formula & symmetry & system & method & remark & result & lab value \\
\hline
perovskite potassium tantalum oxide & - & +3.6% shear deformation between [001] and [110] & r2SCAN & doubtful & lowest optical phonon at the zone centre (negative if imaginary) -60.83 cm⁻¹ & - \\
MoOF & C2/m & - & r²SCAN+U+rVV10 & - & mean Bader charge (Mo) 1.97 e; mean Bader charge (O) -1.19 e; mean Bader charge (F) -0.78 e & - \\
CoNi8 & I4/mmm, tetragonal & - & r²SCAN+SOC & - & orbital moments (spins along c, Co) 0.075 μB; orbital moments (spins along a, Co) 0.073 μB & - \\
wadeite (K2ZrSi3O9) & - & potassium vacancy, growth conditions most conducive to defect formation & r²SCAN with HSE06 band edges & further charges may be stable & formation energy with Fermi level at valence band top (charge +1) 2.40 eV; formation energy with Fermi level at valence band top (charge 0) 1.94 eV; formation energy with Fermi level at valence band top (charge -1) 3.46 eV & - \\
Ni3Sn & P63/mmc & -1.6% biaxial strain in the (10-10) plane & HSE06 & - & volume 12.2 Å³/atom & unstrained Ni3Sn (P63/mmc): volume 12.89 Å³/atom (diffraction) \\
Sr5Au4Ge & P4/mmm, tetragonal & (110) facet, 10.6 Å slab & MACE-MPA-0 (machine-learned potential) & - & surface energy 0.44 J/m2 & - \\
CaCu3Ga2Ta2O12 & Pn-3, cubic & - & r²SCAN+SOC & - & orbital moments (spins along a, Cu) 0.044 μB & - \\
bcc molybdenum & - & isolated Ga solute atom & r2SCAN & it replaces Mo & heat of solution from its element -0.19 eV; heat of solution at saturation 0.56 eV; change of volume -1.4 Å³ per solute atom; strongest binding with a neighbouring vacancy 0.20 eV & - \\
NaFeO3 & R-3c, rhombohedral & using the NaRuO3 cell parameters & r2SCAN & - & net moment 0.00 μB/atom & - \\
Sc3Rh4Al & R-3m & - & r2SCAN & - & resistivity times mean free path along worst axis 40.5 ×10⁻¹⁶ Ω m² & - \\
Mg4VN4 & P-1, triclinic & - & r2SCAN & - & elastic constant (C45) 22.8 GPa; elastic constant (C46) -4.6 GPa; elastic constant (C56) 0.6 GPa & - \\
alpha-calcium silicon nitride & - & silicon self-interstitial, growth conditions most conducive to defect formation & r²SCAN with HSE06 band edges & - & formation energy with Fermi level in mid gap 5.37 eV & - \\